Sc3Cu8Ag (space group P3m1, No. 156) by DFT (r2SCAN) => mean Bader basin volume (Sc) 11.2 Å³, mean Bader basin volume (Cu) 14.9 Å³, mean Bader basin volume (Ag) 18.9 Å³
LaGaOSe2 (space group Pca21) by r2SCAN + SOC => undoped conductivity over relaxation time (a, 900 K) 3e-05 ×10¹⁸ per Ω m s, undoped conductivity over relaxation time (b, 900 K) 7.8e-06 ×10¹⁸ per Ω m s, undoped conductivity over relaxation time (c, 900 K) 2.9e-05 ×10¹⁸ per Ω m s
KP (space group P212121) by DFT (r2SCAN) (remark: signs depend on the cell's orientation) => second-harmonic coefficient (d14) -3.19 pm/V
LaCrTeO6 (space group P-31c, No. 163) by r2SCAN+U => mean on site force constant (La) 149 N/m, mean on site force constant (Cr) 390 N/m, mean on site force constant (Te) 740 N/m, mean on site force constant (O) 225 N/m
InAl7N8 (space group Cm), electrons by r2SCAN + SOC => Seebeck coefficient at 300 K (doping 1e+18 per cm³) -337 μV/K, Seebeck coefficient at 300 K (doping 1e+19 per cm³) -155 μV/K, Seebeck coefficient at 300 K (doping 1e+20 per cm³) -43 μV/K
MnFe2Ni (space group I4/mmm, No. 139), (001)-plane biaxial strain: +2% by DFT-PBEsol (remark: doubtful) => lowest optical phonon at the zone centre (negative if imaginary) 195.2 cm⁻¹
AgCuAl2O4 (space group P-6m2), at 600 K by DFT (r2SCAN) => lattice thermal conductivity (a) 20 W/(m K), lattice thermal conductivity (b) 20 W/(m K), lattice thermal conductivity (c) 13 W/(m K)
Li2MgCdBi2 (space group P-4m2), neutral Bi vacancy, 24-atom cell, from the pure elements by DFT-PBEsol => formation energy 2.2 eV
Rb4FeS4 (space group P42/nmc) by r2SCAN+rVV10 => electrons per atom (filled shells, Rb 4p) 6.0, band centre from the valence band top (filled shells, Rb 4p) -10.71 eV, electrons per atom (filled shells, Fe 3d) 6.3, band centre from the valence band top (filled shells, Fe 3d) -3.70 eV, electrons per atom (filled shells, S 3p) 5.1, band centre from the valence band top (filled shells, S 3p) -1.66 eV
Na2YPaS4 (space group P2/m, No. 10) by DFT (r2SCAN) => plasma frequency 0.48 eV, rms Fermi velocity 1.11 ×10⁵ m/s, resistivity times mean free path 281 ×10⁻¹⁶ Ω m², lowest plasma frequency 0.23 eV, highest plasma frequency 0.58 eV, resistivity times mean free path along best axis 186 ×10⁻¹⁶ Ω m²
NiCu4Zn4 (space group I4/mmm, No. 139) by DFT (r2SCAN) => states at the Fermi level per eV per atom of its element (Ni 3d) 0.67, states at the Fermi level per eV per atom of its element (Cu 3d) 0.094, states at the Fermi level per eV per atom of its element (Zn 3d) 0.008
SrIrSi (space group P213, No. 198) by DFT (r2SCAN) => electrons per atom (filled shells, Ir 5d) 8.4, band centre from the Fermi level (filled shells, Ir 5d) -2.57 eV, electrons per atom (filled shells, Si 3p) 3.1, band centre from the Fermi level (filled shells, Si 3p) -3.16 eV
ZnGa7Al4 (space group P-1, No. 2) by DFT (r2SCAN) (remark: metallic, and in good metals electrons carry most of the heat) => bulk over shear modulus 6.68, longitudinal sound speed 3.89 km/s, transverse sound speed 1.37 km/s, mean sound speed 1.56 km/s, Debye temperature 182 K, minimum lattice thermal conductivity 0.57 W/(m K)
KCePuS4 (space group Imma) by r2SCAN+rVV10 => calculated whole band gap of the insulating spin 2.59 eV
MgTi5Co6 (space group Immm, No. 71) by DFT (r2SCAN) => volume 13 Å³/atom
Na3BiO3 (space group I-43m) by DFT (r2SCAN) => refractive index 1.824
α-Sn (space group Fd-3m), +2.25% shear strain between [110] and [001] by DFT (r2SCAN) => calculated band gap 0.0 eV [observed: unstrained Sn (Fd-3m): band gap 0 eV (at an unstated temperature)]
β-cuprous aluminum tetrachloride by r2SCAN+rVV10 and r2SCAN (remark: signs depend on the cell's orientation) => piezoelectric strain coefficient (d15) -10.9 pC/N, piezoelectric strain coefficient (d24) -7.7 pC/N, piezoelectric strain coefficient (d31) -1.2 pC/N, piezoelectric strain coefficient (d32) -7.4 pC/N, piezoelectric strain coefficient (d33) 6.4 pC/N
FeSnF6 (space group C2/m, No. 12) by r2SCAN+U => sizes of spin moments (with spin-orbit coupling, Fe) 3.47 μB
L-antimony(III) oxyfluoride, substitutional N on the O site (N(O)), at the defect's most favorable μ limit by r2SCAN+rVV10 with HSE06 band edges => formation energy with Fermi level at valence band top (charge +3) 2.61 eV, formation energy with Fermi level at valence band top (charge +2) 2.98 eV, formation energy with Fermi level at valence band top (charge +1) 2.88 eV, formation energy with Fermi level at valence band top (charge 0) 3.02 eV, formation energy with Fermi level at valence band top (charge -1) 4.14 eV
manganese metasilicate (MnSiO3) (space group Pbcn, No. 60) by r2SCAN+U => shear modulus 47.1 GPa, Young's modulus 121 GPa, Poisson ratio 0.28, density 3.73 g/cm³, hydrostatic bulk modulus 91.5 GPa, universal anisotropy index 0.64 [observed: MnSiO3 (clinopyroxene P21/c): bulk modulus 102 GPa; MnSiO3 (rhodonite, P-1): density 3.752 g/cm³ (X-ray density)]
YFeGe2 (space group Pnma, No. 62) by DFT (r2SCAN) => Neel temperature 680 K, mean field temperature 1080 K, Curie Weiss temperature 665 K, magnon bandwidth 363 meV, fastest magnon speed 41 km/s, slowest magnon speed 29 km/s
PuO2(NO3) (space group Imm2) by r2SCAN+rVV10 => calculated band gap 1.4 eV
CeNiNpO6 (space group P-31c) by r2SCAN+U => sizes of spin moments (with spin-orbit coupling, Ni) 1.67 μB, sizes of spin moments (with spin-orbit coupling, Np) 0.99 μB, net spin moment (with spin-orbit coupling) 1.05 μB per formula unit